DFT results

Calculations on Sr$_{3}$CaAu$_{6}$Sn$_{4}$ (No. 166) with DFT (r2SCAN) yield a single-crystal elastic constant C11 of 104 GPa, a single-crystal elastic constant C12 of 54.2 GPa, a single-crystal elastic constant C13 of 37.6 GPa, a single-crystal elastic constant C33 of 71.4 GPa, a single-crystal elastic constant C44 of 14.0 GPa and a single-crystal elastic constant C14 of 0.4 GPa.
With PBEsol+U, we obtain for chalcopyrite CGSe (No. 122) an average volume per atom of 22 Å³/atom. Experimentally, CuGaSe2 (I-42d) has a volume of 21.76 Å³/atom (293 K, diffraction).
Calculations on Ti$_{3}$FeRh$_{2}$ (No. 65) with DFT (r2SCAN) yield an average Bader charge of Ti of 1.37 e, an average Bader charge of Fe of -1.01 e and an average Bader charge of Rh of -1.55 e.
With r²SCAN+rVV10, we obtain for Au(H5O2)(NO3)4·H2O (C2/c) an energy above the ground-state hull of 0.0 meV per atom, an E$_{coh}$ of 3.64 eV atom⁻¹, a theoretical density of 3.10 g/cm^3 and a ΔH$_{f}$ (incl. SOC) of -0.598 eV atom⁻¹. When AuH(NO3)4(H2O)3 (triclinic) is measured, the density is 2.84 g/cm³.
Calculations on MnSnO$_{4}$ (No. 119) with r²SCAN+U yield a mean onsite force constant of the manganese atoms of 356 N/m, a mean onsite force constant of the tin atoms of 460 N/m and a mean onsite force constant of the oxygen atoms of 232 N/m.
With DFT (r2SCAN), we obtain for SrHg (No. 221) a Re(ε) at 633 nm of -9.6 and an imaginary part of the dielectric constant at a wavelength of 633 nm of 7.3.
With DFT (r2SCAN), we obtain for MgHf$_{2}$CoNi$_{2}$Sb$_{2}$As (No. 156) a calculated bandgap of 0.3 eV.
With DFT (r2SCAN), we obtain for CuCrZrS4 (P2/m) a Néel temperature T$_{N}$ of 61 K, a T$_{MFA}$ of 110 K, a width of the magnon spectrum of 34 meV and a slowest magnon speed of 1.6 km/s.
Calculations on YbPdGa (Pnma) with DFT (r2SCAN) yield an average Bader volume of Yb of 16.2 Å^3, an average Bader volume of Pd of 23.8 Å^3 and an average Bader volume of Ga of 18.1 Å^3.
With r²SCAN+rVV10, we obtain for the (101) surface of Bi2Ga4S9 (P21/m) (remark: about 1.6 eV more on a face of like energy) a depth of the conduction band minimum below the vacuum level in semilocal DFT of 3.44 eV and a surface ionisation potential from a semi-local functional of 5.09 eV.
Calculations on NaNpI$_{6}$ (No. 148) with r²SCAN+rVV10 yield an electron density-of-states effective mass of 5.0 mₑ, a conduction-band effective DOS at 300 K of 2.8e+20 per cm³, an energy separation to the next conduction band of the same spin of 0.01 eV, a hole eff. mass of 9.3 mₑ, a density of states effective mass of holes of 11 mₑ and a valence-band effective DOS at 300 K of 8.8e+20 per cm³.
With DFT (r2SCAN), we obtain for Ag$_{2}$CdSiTe$_{4}$ (No. 121) an average volume per atom of 32 Å³/atom.
With r²SCAN+rVV10, we obtain for a film of K(110) on α-MoB-structured MoB(110) an interfacial cleavage energy of 1.20 J m-2, a work of adhesion (capped at twice the metal surface energy) of 0.26 J m-2, a wetting angle of 0 degrees and an interface distance d$_{int}$ of 2.45 angstrom.
Calculations on Y$_{2}$ScInN (No. 123) with DFT (r2SCAN) yield an average Bader volume of Y of 16.6 Å^3, an average Bader volume of Sc of 13.2 Å^3, an average Bader volume of In of 41.6 Å^3 and an average Bader volume of N of 15.8 Å^3.
Calculations on L21 FeCo$_{2}$Ga ((001) biaxial strain, ε = +1.6%) with PET-OMat-S (machine-learned potential) yield an E(ε) − E(0) of 3.948 meV per atom and an average of the two in-plane principal stresses (tension taken as positive) of 3.418 GPa.
With r²SCAN+U, we obtain for Co2SiO4 (Fd-3m) a pressure derivative of the band gap of -10.4 meV/GPa, a calculated band gap volume deformation potential of 2.21 eV, a calculated rate of change of the minimum vertical gap with the natural logarithm of volume of 2.21 eV, a d ln μ/d ln V of the magnetic moment μ of 0.00 and a bulk modulus of 212 GPa. Experiment gives Co2SiO4 (Fd-3m) a bulk modulus of 210 GPa (γ (spinel), isothermal).
Calculations on Sc$_{12}$TiIn$_{3}$ (No. 123) with DFT (r2SCAN) yield a d ln μ/d ln V of the magnetic moment μ of 0.70 and a bulk modulus of 64.5 GPa.
With DFT (r2SCAN), we obtain for MgPt$_{6}$Sb (No. 123) a spectral reflectance R(λ) at 450 nm of 60 %, a spectral reflectance R(λ) at 550 nm of 60 %, a spectral reflectance R(λ) at 633 nm of 60 % and a spectral reflectance R(λ) at 650 nm of 60 %.
With DFT (PBEsol), we obtain for a MnAu$_{2}$Ag(100) slab (No. 119) (6.0 Å thick layer) a total magnetic moment per atom of 1.1 Bohr magnetons per atom.
Calculations on Sc$_{3}$GeS$_{2}$ (No. 164) with DFT (r2SCAN) yield an a-axis lattice constant of 3.761 angstrom, a unit cell dimension c of 9.264 angstrom, a theoretical density of 3.975 g/cm^3, a mean nearest-neighbor separation of 2.648 angstrom and an average distance between Ge and its 6 nearest neighbours of 2.665 angstrom.
With DFT (r2SCAN), we obtain for beta-NaVO3 (Pnma) an electron effective mass along b of 2.4 mₑ, an electron effective mass along the c axis of 17 mₑ and an electron effective mass m$_{e}$* along the a direction of 25 mₑ.
Calculations on LiOH·H$_{2}$O (No. 40) with r²SCAN+rVV10 yield a shear modulus G of 19 GPa and an elastic modulus of 49 GPa.
With DFT (r2SCAN), we obtain for ZrIr2Zn (P4/mmm) an a-axis lattice constant of 4.170 angstrom, a unit cell dimension c of 3.566 angstrom, a theoretical density of 14.49 g/cm^3 and a mean nearest-neighbor separation of 2.744 angstrom.
With r²SCAN+rVV10, we obtain for InSbSe (No. 6) (temperature: 600 K) a phonon thermal conductivity (κ$_{ph}$) of 1.4 W m⁻¹ K⁻¹, a κ$_{lat}$ without phonon-isotope scattering of 1.4 W m⁻¹ K⁻¹, a lattice thermal conductivity of a polycrystal with 100 nm grains of 1.1 W m⁻¹ K⁻¹, a thermal diffusivity of the lattice of 1.2 mm²/s, a constant-volume heat capacity of 1.23 MJ/(m³ K) and an anharmonic phonon linewidth as a percentage of phonon frequency (weighted by heat capacity) of 2.4.
Calculations on GaC$_{4}$N$_{2}$H$_{4}$Cl$_{3}$ (No. 15) with r²SCAN+rVV10 yield a shear modulus G of 7.5 GPa, an elastic modulus of 19.6 GPa, a Poisson's ratio of 0.30, a theoretical density of 2.18 g/cm^3, a bulk modulus of 14.3 GPa and an elastic anisotropy index Aᵁ of 7.8.
Calculations on F-43m GaN(110) on Pm-3m SrTiO3(110) with r²SCAN+rVV10 yield a work of separation (WoS) of 1.52 J m-2, a d$_{min}$ (film–substrate) of 1.85 angstrom and a dipole-induced potential shift at the interface of 0.871 eV.
Calculations on Bi2Te2O5(TeO3)2 (P21/c) with DFT (r2SCAN) yield a highest infrared-active longitudinal optical mode frequency of 771 1/cm.
Calculations on AuTlBr$_{4}$ (No. 12) ((010) biaxial strain, ε = -1.5%) with DFT-LDA yield a calculated direct band gap of 0.710 eV.
Calculations on ThMn12-type titanium dodecaberyllide with r²SCAN+D3 yield a G$_{iso}$ of 153 GPa, a Young's modulus of a randomly oriented polycrystal of 333 GPa, a Poisson's ratio of a randomly oriented polycrystal of 0.0866, a C$_{11}$ of 390 GPa, a C$_{12}$ of -7.1 GPa and a C$_{13}$ of 28.9 GPa. Experiment gives it a shear modulus of 128 GPa (D2b), a Young's modulus of 294.9 GPa (polycrystal, nanoindentation) and a Poisson's ratio of 0.099 (D2b).
With DFT (r2SCAN), we obtain for CoRh$_{3}$ (No. 221) a density of states at the Fermi level of 0.98 per eV per atom.
Calculations on brookite (titanium(IV) oxide) (gap: HSE06, wavelength: 589, thickness: 500) with an independent-particle absorption spectrum (r²SCAN, shifted to HSE06's gap) yield a calculated offset of the absorption edge above E$_{g}$ of 0.23 eV, an optical constant n at 589 nm of 2.46 and a birefringence Δn at 589 nm of 0.093. When it is measured, the refractive index is 2.583 (brookite, single crystal, lower of two listed indices) and the size of the birefringence is 0.117 (brookite, single crystal, at 589 nm).
Calculations on CuInGeSe4 (I-4) with DD-r²SCANH with spin-orbit coupling yield a calculated bandgap of 1.7 eV. In the lab, CuInGeSe4 (tetragonal) shows a band gap of 1.26 eV.